DFT results

With PBE, we obtain for cubic In$_2$Zn in No. 225 (remark: without LO-TO splitting) a highest Γ-point phonon frequency of 152 cm-1. Calculations on tetragonal VHfCSi in No. 123 (on the lattice of HfZrCSi) with PBEsol (remark: without LO-TO splitting) yield a highest Γ-point phonon frequency of 459 cm-1. Calculations on rock salt ScSb in No. 225 with PBEsol (remark: without LO-TO splitting) yield a highest Γ-point phonon frequency of 222 cm-1. Calculations on a sheet of Cd2AsCl with PBE (remark: doubtful: the k-mesh, or the interpolation on it, may be too coarse; without LO-TO splitting) yield a highest Γ-point phonon frequency of 201 cm-1. With r2SCAN+rVV10, we obtain for monoclinic VO$_3$H in No. 5 (remark: without LO-TO splitting) a highest Γ-point phonon frequency of 2914 cm-1. With PBEsol, we obtain for TlSe-type InTlSe$_2$ (remark: without LO-TO splitting) a highest Γ-point phonon frequency of 227 cm-1. Calculations on trigonal AlYN$_2$ in No. 156 with MACE-MPA-0 (machine-learned potential) (remark: without LO-TO splitting) yield a highest Γ-point phonon frequency of 653 cm-1. Calculations on NbRuNiSi2 in I-4m2 with PBEsol (remark: without LO-TO splitting) yield a highest Γ-point phonon frequency of 559 cm-1. With r2SCAN+D4, we obtain for triclinic H$_3$IO$_2$ in No. 2 (remark: without LO-TO splitting) a highest Γ-point phonon frequency of 3697 cm-1. Calculations on trigonal TaNbN$_2$ in No. 164 with r²SCAN (remark: without LO-TO splitting) yield a highest Γ-point phonon frequency of 513 cm-1. Calculations on blue gold (In$_2$Au) (+2% biaxial strain in the (111) plane) with RPBE (remark: without LO-TO splitting) yield a highest Γ-point phonon frequency of 108 cm-1. Calculations on osbornite (TiN) (-3.6% uniaxial strain along [110], other dimensions held) with PBE (remark: without LO-TO splitting) yield a highest Γ-point phonon frequency of 567 cm-1. With MACE-MPA-0+D3(BJ) (machine-learned potential), we obtain for rutile SnO$_2$ in No. 136 (-3% biaxial strain in the (001) plane, other dimensions held) (remark: without LO-TO splitting) a highest Γ-point phonon frequency of 811 cm-1. In experiments on unstrained SnO2 (rutile, P42/mnm), the highest zone-centre phonon is 776 cm⁻¹ (single crystal, B2g, Raman). Calculations on rhombohedral AlBNP in No. 160 with PET-OMAD-S (machine-learned potential) (remark: without LO-TO splitting) yield a highest Γ-point phonon frequency of 830 cm-1. With PBEsol, we obtain for cubic Ti$_2$WTa in No. 216 (remark: without LO-TO splitting) a highest Γ-point phonon frequency of 217 cm-1. With PBEsol, we obtain for cubic SnAgLi$_2$ in No. 216 (remark: without LO-TO splitting) a highest Γ-point phonon frequency of 345 cm-1. With PET-OMat-S (machine-learned potential), we obtain for L12 Cu$_3$Pt (remark: without LO-TO splitting) a highest Γ-point phonon frequency of 226 cm-1. With r²SCAN, we obtain for orthorhombic InS$_2$H in No. 31 (remark: without LO-TO splitting) a highest Γ-point phonon frequency of 2208 cm-1. With r²SCAN, we obtain for HfZr2C2N in P3m1 (remark: without LO-TO splitting) a highest Γ-point phonon frequency of 640 cm-1. With PET-OMat-S (machine-learned potential), we obtain for α-Sn (at 4 GPa) (remark: without LO-TO splitting) a highest Γ-point phonon frequency of 200 cm-1. Measurements on Sn (diamond cubic (alpha-Sn), Fd-3m) find a highest zone-centre phonon of 198 cm⁻¹ (film, 300 K, Raman spectroscopy). Calculations on cubic BAs in No. 216 (+3.6% uniaxial strain along [111], other dimensions held) with PET-MAD-S 1.6 (machine-learned potential) (remark: without LO-TO splitting) yield a highest Γ-point phonon frequency of 664 cm-1. Experimentally, unstrained BAs (zinc blende, F-43m) has a highest zone-centre phonon of 698 cm⁻¹ (single crystal, 294 K, Raman spectroscopy). With PBE, we obtain for Os in P63/mmc (at 6 GPa) (remark: without LO-TO splitting) a highest Γ-point phonon frequency of 220 cm-1. With PET-MAD-S 1.6 (machine-learned potential), we obtain for trigonal VTaN in No. 156 (remark: without LO-TO splitting) a highest Γ-point phonon frequency of 560 cm-1. With PBEsol, we obtain for trigonal Zr$_2$N$_2$S in No. 164 (at 2 GPa) (remark: without LO-TO splitting) a highest Γ-point phonon frequency of 602 cm-1. With r²SCAN, we obtain for Ca7GeN6 in Pbcn (remark: without LO-TO splitting) a highest Γ-point phonon frequency of 715 cm-1. Calculations on tetragonal AlGaP$_2$ in No. 115 with PBEsol (remark: without LO-TO splitting) yield a highest Γ-point phonon frequency of 451 cm-1. Calculations on orthorhombic Mo$_2$WNb in No. 65 with PET-OMat-S (machine-learned potential) (remark: without LO-TO splitting) yield a highest Γ-point phonon frequency of 244 cm-1. Calculations on CsCl-type ZrRu with PBE (remark: without LO-TO splitting) yield a highest Γ-point phonon frequency of 182 cm-1. With LDA, we obtain for In3GaSb4 in P-43m (remark: without LO-TO splitting) a highest Γ-point phonon frequency of 198 cm-1. Calculations on delafossite CuInO$_2$ in No. 166 with PBEsol (remark: without LO-TO splitting) yield a highest Γ-point phonon frequency of 661 cm-1. In the lab, it shows a highest zone-centre phonon of 678 cm⁻¹ (3-layer polytype, powder, Raman). With r2SCAN+rVV10, we obtain for monoclinic Be$_2$LiKF$_6$ in No. 15 (remark: without LO-TO splitting) a highest Γ-point phonon frequency of 956 cm-1. Calculations on tetragonal TaHfC$_2$ in No. 123 with r²SCAN (remark: without LO-TO splitting) yield a highest Γ-point phonon frequency of 637 cm-1.